{"formula": "C14H18O3", "sg": "P1", "xc": "r2SCAN+rVV10", "shear modulus G [GPa]": 5.8, "Young's modulus of elasticity [GPa]": 14.7, "Poisson's ratio σ": 0.27, "mass per unit volume [g cm⁻³]": 1.33, "inverse volume compressibility [GPa]": 10.2, "universal elastic anisotropy index": 1.5}
{"formula": "C4ZnZr6", "sg": "Cmcm", "xc": "DFT (r2SCAN)", "shear modulus G [GPa]": 114, "Young's modulus of elasticity [GPa]": 280, "Poisson's ratio σ": 0.23, "mass per unit volume [g cm⁻³]": 6.56, "inverse volume compressibility [GPa]": 172, "universal elastic anisotropy index": 0.11}
{"formula": "Ba2CuPO", "sg": "P21/m", "xc": "DFT (r2SCAN)", "shear modulus G [GPa]": 28.5, "Young's modulus of elasticity [GPa]": 72.8, "Poisson's ratio σ": 0.28, "mass per unit volume [g cm⁻³]": 5.40, "inverse volume compressibility [GPa]": 53.3, "universal elastic anisotropy index": 0.46}
{"formula": "Hf2Ga2Al", "sg": "Fdd2", "xc": "DFT (r2SCAN)", "shear modulus G [GPa]": 78.9, "Young's modulus of elasticity [GPa]": 197, "Poisson's ratio σ": 0.25, "mass per unit volume [g cm⁻³]": 9.95, "inverse volume compressibility [GPa]": 130, "universal elastic anisotropy index": 0.10}
{"formula": "MoSiTa", "sg": "P-62m", "xc": "DFT (r2SCAN)", "shear modulus G [GPa]": 132, "Young's modulus of elasticity [GPa]": 335, "Poisson's ratio σ": 0.27, "mass per unit volume [g cm⁻³]": 11.1, "inverse volume compressibility [GPa]": 244, "universal elastic anisotropy index": 0.12}
{"formula": "N4Ti3Zr", "sg": "Pm-3m", "xc": "DFT (r2SCAN)", "shear modulus G [GPa]": 183, "Young's modulus of elasticity [GPa]": 452}
{"formula": "BaIn2Te4", "sg": "I422", "xc": "r2SCAN+rVV10", "shear modulus G [GPa]": 15.6, "Young's modulus of elasticity [GPa]": 38.7, "Poisson's ratio σ": 0.24, "mass per unit volume [g cm⁻³]": 5.57, "inverse volume compressibility [GPa]": 24.6, "universal elastic anisotropy index": 0.25}
{"formula": "Co3SiV2", "sg": "P63/mmc", "xc": "DFT (r2SCAN)", "shear modulus G [GPa]": 112, "Young's modulus of elasticity [GPa]": 278, "Poisson's ratio σ": 0.24, "mass per unit volume [g cm⁻³]": 7.33, "inverse volume compressibility [GPa]": 174, "universal elastic anisotropy index": 0.12}
{"formula": "MnGa3", "sg": "P42/mnm", "xc": "DFT (r2SCAN)", "shear modulus G [GPa]": 58, "Young's modulus of elasticity [GPa]": 140}
{"formula": "NbSn6V6", "sg": "P6/mmm", "xc": "DFT (r2SCAN)", "shear modulus G [GPa]": 84.9, "Young's modulus of elasticity [GPa]": 204, "Poisson's ratio σ": 0.20, "mass per unit volume [g cm⁻³]": 7.84, "inverse volume compressibility [GPa]": 112, "universal elastic anisotropy index": 0.05}
{"formula": "Sc3Au2Zn", "sg": "P-3m1", "xc": "DFT (r2SCAN)", "shear modulus G [GPa]": 41.6, "Young's modulus of elasticity [GPa]": 110, "Poisson's ratio σ": 0.32, "mass per unit volume [g cm⁻³]": 8.60, "inverse volume compressibility [GPa]": 103, "universal elastic anisotropy index": 0.69}
{"formula": "InScSe3Zn", "sg": "Cmcm", "xc": "r2SCAN+rVV10", "shear modulus G [GPa]": 18.7, "Young's modulus of elasticity [GPa]": 47.6, "Poisson's ratio σ": 0.28, "mass per unit volume [g cm⁻³]": 5.31, "inverse volume compressibility [GPa]": 33.7, "universal elastic anisotropy index": 3.2}
{"formula": "GdScGe", "sg": "I4/mmm", "xc": "DFT (r2SCAN)", "shear modulus G [GPa]": 51.4, "Young's modulus of elasticity [GPa]": 125, "Poisson's ratio σ": 0.22, "mass per unit volume [g cm⁻³]": 6.45, "inverse volume compressibility [GPa]": 74.3, "universal elastic anisotropy index": 0.24}
{"formula": "HgVTeO6", "sg": "C2/c", "xc": "DFT (r2SCAN)", "shear modulus G [GPa]": 36.6, "Young's modulus of elasticity [GPa]": 92.4, "Poisson's ratio σ": 0.26, "mass per unit volume [g cm⁻³]": 6.60, "inverse volume compressibility [GPa]": 48.4, "universal elastic anisotropy index": 2.3}
{"formula": "CaFeO6Si2 hedenbergite", "xc": "r2SCAN+U", "shear modulus G [GPa]": 51.1, "Young's modulus of elasticity [GPa]": 134, "Poisson's ratio σ": 0.31, "mass per unit volume [g cm⁻³]": 3.64, "inverse volume compressibility [GPa]": 112, "universal elastic anisotropy index": 1.3, "measured": "shear modulus 61.8 GPa (Brillouin scattering), density 3.5 g/cm³ (hedenbergite), bulk modulus 118 GPa (single crystal, single-crystal X-ray P-V data to 9.97 GPa)"}
{"formula": "IrMg8Pd40Sb7", "sg": "I4/mmm", "xc": "DFT (r2SCAN)", "shear modulus G [GPa]": 44, "Young's modulus of elasticity [GPa]": 119}